First-principles data

When CsBeCl3 [C2/m] is calculated with HSE06, the computed lowest direct bandgap is 7.46 eV and the computed fundamental gap including spin–orbit effects is 7.36 eV.

When pseudo-orthorhombic CAS2 is calculated with HSE06, the computed lowest direct bandgap is 6.63 eV and the computed fundamental gap including spin–orbit effects is 6.63 eV.

We ran HSE06 on Cs2SrCoF6 [Fm-3m] and found that its computed lowest direct bandgap is 5.19 eV.

We ran HSE06 on SrMn2AsP [I4mm] and found that its computed lowest direct bandgap is 1.26 eV.

We ran HSE06 on C22H12S2 [P1] and found that its computed lowest direct bandgap is 1.95 eV and its computed fundamental gap including spin–orbit effects is 1.88 eV.

Experimentally, HgS (F-43m) has a density of 7.73 g/cm³ (cubic, black, 293 K). Experimentally, HgS (F-43m) has an optical gap of 0.54 eV (film, absorption edge from transmission and reflection). We ran B3LYP on β-mercury sulfide and found that its computed lowest direct bandgap is 0.42 eV and its density is 7.01 g/cc.

When Pb2TeF2 [I4/mmm] is calculated with HSE06, the computed lowest direct bandgap is 1.50 eV.

When (NH4)6Sb4(SO4)3F12 [P3] is calculated with r²SCAN0, the computed lowest direct bandgap is 6.56 eV.

We ran HSE06 on CaCoF5 [P21/c] and found that its computed lowest direct bandgap is 4.22 eV.

When Cs2Bi2NpS6 [C2/m] is calculated with HSE06, the computed lowest direct bandgap is 2.34 eV.

We ran HSE06 on LiYCdCl6 [P-31c] and found that its computed lowest direct bandgap is 5.67 eV and its computed fundamental gap including spin–orbit effects is 5.66 eV.

When TlBi(CO3)2 [P21] is calculated with HSE06, the computed lowest direct bandgap is 4.99 eV.

When LaAs3O9 [Cmcm] is calculated with HSE06, the computed lowest direct bandgap is 2.95 eV and the computed fundamental gap including spin–orbit effects is 2.95 eV.

In the lab, AgGaTe2 (I-42d) shows a band gap of 1.32 eV (chalcopyrite, 298 K, direct) and a density of 6.05 g/cm³ (chalcopyrite, X-ray). We ran HSE06 on chalcopyrite silver gallium telluride and found that its computed lowest direct bandgap is 1.19 eV, its density is 5.82 g/cc and its ΔE vs. competing phases is -61 meV atom⁻¹.

We ran HSE06 on KCuPu2S4 [Cmcm] and found that its computed lowest direct bandgap is 1.45 eV.

We ran HSE06 on CsBaCo2Br8 [P-1] and found that its computed lowest direct bandgap is 1.15 eV.